B27 TiSi: calculated and measured properties

Density
- calculated, r2SCAN: 4.279 g/cm³
- calculated, PBEsol: 4.348 g/cm³
- calculated, r²SCAN+rVV10: 4.3 g/cm³
- calculated, PBE: 4.229 g/cm³
- calculated, LDA: 4.445 g/cm³
- calculated, derived from the RPA on the volume (on r²SCAN's orbitals): 4.24 g/cm³
- expt.: 4.24 g/cm³ (orthorhombic)
- expt.: 4.32 g/cm³ (X-ray)
- expt.: 4.34 g/cm³ (orthorhombic, printed as specific gravity)
- expt.: 4.21 g/cm³ (X-ray)

Young's modulus
- calculated, LDA: 270 GPa
- calculated, r2SCAN: 259 GPa
- calculated, r²SCAN+rVV10: 264 GPa
- calculated, PBEsol: 257.6 GPa
- calculated, PET-OMAD-S (machine-learned potential): 237.4 GPa
- calculated, PET-MAD-S 1.6 (machine-learned potential): 231.3 GPa
- expt.: 214.84 GPa
- expt.: 255 GPa (polycrystal, nanoindentation at 50 mN)
- expt.: 264 GPa (polycrystal, nanoindentation at 50 mN)

Formation energy
- calculated, r2SCAN: -0.796 eV/atom
- calculated, MACE-MPA-0 (machine-learned potential): -0.767 eV/atom
- calculated, RPA@r²SCAN: -0.694 eV/atom
- calculated, PET-OMAD-S (machine-learned potential): -0.856 eV/atom
- calculated, PBEsol: -0.853 eV/atom
- calculated, MS2: -0.697 eV/atom
- calculated, PET-OMat (a learned potential that was trained on PBE), at its own relaxed structure and not DFT's: -0.769 eV/atom
- calculated, HSEsol: -0.871 eV/atom
- calculated, BEEF-vdW: -0.753 eV/atom
- calculated, SevenNet-l3i5 (machine-learned potential): -0.796 eV/atom
- calculated, LDA: -0.854 eV/atom
- calculated, vdW-DF3-opt2: -0.773 eV/atom
- calculated, HSE06: -0.814 eV/atom
- calculated, PBE: -0.773 eV/atom
- expt.: -145 kJ/mol, or -0.752 eV/atom (formation enthalpy, direct reaction calorimetry)
- expt.: -39.2 kcal/mol, or -0.85 eV/atom (formation enthalpy, orthorhombic)

Entropy at 300 K
- calculated, r2SCAN: 39.64 J/(K mol TiSi)
- calculated, PBEsol: 39.76 J/(K mol TiSi)
- calculated, PET-OMAD-S (machine-learned potential): 40.98 J/(K mol TiSi)
- expt.: 49 J/(mol K) (standard entropy, orthorhombic, 298 K)
- expt.: 48.953 J/(mol K) (standard entropy, 298 K)

Thermal expansion at 300 K
- calculated, fully quasi-harmonic phonons in HSE06 (with r²SCAN's k-mesh correction): 7.7 10⁻⁶/K
- calculated, first-order quasi-harmonic phonons in HSE06 (with r²SCAN's k-mesh correction): 7.5 10⁻⁶/K
- calculated, PBEsol: 7.658 10⁻⁶/K
- calculated, r2SCAN: 7.9 10⁻⁶/K
- calculated, r²SCAN, quasi-harmonic to first order: 8 10⁻⁶/K
- calculated, PET-OMAD-S (machine-learned potential): 8.441 10⁻⁶/K
- expt.: 8.8 10⁻⁶/K (293 to 643 K)
- expt.: 8.82 10⁻⁶/K (orthorhombic)

Lattice thermal conductivity at 300 K
- calculated, r2SCAN: 28 W/(m K)
- expt.: 16.8 W/(m K) (thermal conductivity, 293 K)
- expt.: 17.2 W/(m K) (thermal conductivity, 298 K)